Hydrogen
Ionization potential: 13.60 eV

Helium
Ionization potential: 24.59 eV

Lithium
Ionization potential: 5.39 eV

Beryllium
Ionization potential: 9.32 eV

Boron
Ionization potential: 8.30 eV

Carbon
Ionization potential: 11.26 eV

Nitrogen
Ionization potential: 14.53 eV

Oxygen
Ionization potential: 13.62 eV

Fluorine
Ionization potential: 17.42 eV

Neon
Ionization potential: 21.56 eV